compound; symmetry; system; experiment; functional; remark; result
tetragonal In5CrMg; #123; -; -; r2SCAN; -; "interband part of Im ε(ω) at a photon energy of 0.5 eV 108; interband part of Im ε(ω) at a photon energy of 0.75 eV 84; interband part of Im ε(ω) at a photon energy of 1 eV 64; interband part of Im ε(ω) at a photon energy of 1.25 eV 48; interband part of Im ε(ω) at a photon energy of 1.5 eV 37; interband part of Im ε(ω) at a photon energy of 2 eV 24"
monoclinic GaS2; #4; -; -; r2SCAN+rVV10; -; "mass per unit volume 3.10 g/cm³; energy relative to competing phases 142 meV/atom; cohesive energy per atom 3.60 eV atom⁻¹"
orthorhombic SeO2; #26; -; SeO2 (P42/mbc): volume = 14.75 Å³/atom (286 K, diffraction); r2SCAN+D3(BJ); -; volume 14.2 Å3/atom
monoclinic CrMgNa2O4; #7; -; -; r2SCAN+U, for one domain at 0 K; -; magnitude of the longitudinal piezoelectric coefficient d33 along c 24.7 pC/N
orthorhombic cadmium diphosphide (100) on an orthorhombic InGaN2 (010) [wurtzite (10-10)] substrate; -; -; -; r2SCAN+rVV10; -; "work of separation 1.58 J/m2; shortest interfacial contact distance 2.20 Å; dipole potential step across the interface -0.34 eV"
hexagonal Zn4PtIrSi2; #187; -; -; r2SCAN; metallic, and in good metals electrons carry most of the heat; "Pugh ratio (K/G) 2.58; longitudinal wave velocity 4.94 km/s; S-wave velocity VS 2.50 km/s; average sound velocity 2.80 km/s; θD 339 K; theoretical minimum κL 0.92 W m⁻¹ K⁻¹"
trigonal MnSrF6; #163; -; MnSrF6 (BaGeF6 type, R-3m): density = 4.43 g/cm³ (powder, X-ray density); r2SCAN+U; -; "convex hull distance ΔE_hull 31 meV/atom; mass per unit volume 3.68 g/cm³"
monoclinic Ru3LuO9; #11; -; -; r2SCAN; -; magnetic moment per atom 0.00 μ_B/atom
Bi2CuO4; I4cm; at 600 K; -; r2SCAN; -; "3rd-order/2nd-order force ratio in percent for thermal displacements with classical statistics 23; percentage contribution of four-phonon processes to the scattering of heat-carrying phonons 10; wave-like tunneling share of κL in percent 15"
monoclinic VB2F8; #12; -; -; HSE06; -; highest V on-site moment magnitude within atom-centered spheres 2.31 μ_B
tetragonal LaPO4; #88; -; LaPO4 (P21/c): band gap = 8.7 eV; HSE06; -; computed band-gap energy 6.88 eV
cubic Mg4P6N12Te; #217; -; -; r2SCAN; -; "elastic stiffness constant C11 226 GPa; elastic stiffness constant C12 117 GPa; elastic stiffness constant C44 92.3 GPa"
Gd2MgO4; Pnma; -; -; r2SCAN; -; incompressibility 86 GPa
orthorhombic Sn2CdZnLa3; #44; -; -; HSE06; -; "DOS near EF (about ±0.4 eV) 0.662 states/eV per atom; maximum zone-centre phonon frequency ω_max of the modelled cell 207.4 cm-1"
orthorhombic PNO5; #19; -; -; r2SCAN+rVV10; -; volume 12.2 Å3/atom
Cd7BeS6Se2; P3m1; -2% biaxial strain in the (11-20) plane; -; HSE06; -; "a-axis lattice constant 4.084 Å; c-axis length 26.59 Å; mass per unit volume 4.851 g/cm³; average nearest-neighbour interatomic distance 2.464 Å; shortest Cd–neighbor distance in the first coordination shell 2.519 Å; distance from Cd to its farthest first-shell neighbor 2.626 Å"
trigonal TlYGeBr6; #149; -; -; PBEsol; -; θD from elastic constants 114.9 K
monoclinic Cu2Lu2S2TeSe; #8; -; -; GAM; doubtful; electron effective mass m* 1.09 m₀
trigonal Zr3SeTe5; #156; -1.6% biaxial strain in the (0001) plane; -; r2SCAN+D3(BJ); -; lowest zone-center optical phonon frequency (negative if imaginary) 20.68 cm-1
hexagonal Ga3Ag6La2; #189; -; -; r2SCAN; -; "Vzz(La) -1.57 ×10²¹ V/m²; (Vxx − Vyy)/Vzz at the La site 0.00; magnitude of e²qQ/h at the La site 7.80 MHz; highest ν_NQR(La) 1.67 MHz; Vzz(Ga) -1.79 ×10²¹ V/m²; (Vxx − Vyy)/Vzz at the Ga site 0.43"
monoclinic CoCuS2; #11; -; -; PBEsol; -; "isotropic shear modulus μ (Hill approximation) 34.52 GPa; polycrystalline Young's modulus (Hill) 94.36 GPa; maximum zone-centre phonon frequency ω_max of the modelled cell 433.3 cm-1; VRH Poisson's ratio 0.367; polycrystalline longitudinal elastic wave velocity vl 5.732 km/s; polycrystalline transverse sound velocity 2.629 km/s"
tetragonal AlGaCo2Ir2Hf2; #115; -; -; r2SCAN; -; magnetic moment per atom 0.25 μ_B/atom
tetragonal MoCs2OF5; #107; -2.4% biaxial strain in the (001) plane; -; PBEsol; -; lowest zone-center optical phonon frequency (negative if imaginary) 43.59 cm-1
LaIr2GeAs; P4/nmm; -; -; r2SCAN; -; "Drude plasma frequency 3.58 eV; root-mean-square Fermi velocity 5.18 ×10⁵ m/s; ρ0 × λ 20.8 ×10⁻¹⁶ Ω m²; minimum plasma frequency 2.36 eV; largest principal plasma frequency 4.05 eV; ρλ product along the best axis 16.3 ×10⁻¹⁶ Ω m²"
cubic GaCoFeSi; #216; -; -; r2SCAN; -; "intensity reflection coefficient at 450 nm 44 %; intensity reflection coefficient at 550 nm 50 %; intensity reflection coefficient at 633 nm 52 %; intensity reflection coefficient at 650 nm 52 %"
wurtzite GaAs; P63mc; interstitial H; -; r2SCAN, against HSE06's band edges; -; "donor ionization energy ΔED from the conduction band edge 0.68 eV; acceptor ionisation energy (EA − EV) 0.66 eV; deepest defect transition level, from the nearer of the VBM and CBM 0.66 eV; defect formation energy of the +1 hydrogen interstitial at the valence band edge with respect to gaseous H2 1.60 eV"
orthorhombic AlPt4La; #65; -; -; r2SCAN; -; (ρλ)_max (worst transport axis) 20.7 ×10⁻¹⁶ Ω m²
BaCa2ZnSe4; Cmcm; -; -; r2SCAN+rVV10; -; "elastic stiffness constant C11 96.9 GPa; elastic stiffness constant C12 35.9 GPa; elastic stiffness constant C13 23.2 GPa; elastic stiffness constant C22 80.3 GPa; elastic stiffness constant C23 30.6 GPa; elastic stiffness constant C33 80.6 GPa"
triclinic C10H10ClFN2OS; #2; -; -; HSE06; -; "computed min. direct gap 3.70 eV; computed band gap including spin-orbit coupling 3.68 eV"
orthorhombic UAgCsTe3; #63; -; -; r2SCAN+rVV10; -; "convex hull distance ΔE_hull 0.0 meV/atom; cohesive energy per atom 3.89 eV atom⁻¹; mass per unit volume 6.68 g/cm³; formation energy with SOC -0.979 eV atom⁻¹"
P6/mmm NbAu2(10-10) on P42/mnm MoO2(100); -; -; -; r2SCAN+rVV10; -; "work of separation 3.18 J/m2; shortest interfacial contact distance 1.92 Å; work function of NbAu2 minus that of MoO2 -2.25 eV"
orthorhombic Au2SiSe3; #36; -; -; PET-OMAD-S (machine-learned potential); -; lowest zone-center optical phonon frequency (negative if imaginary) 31.90 cm-1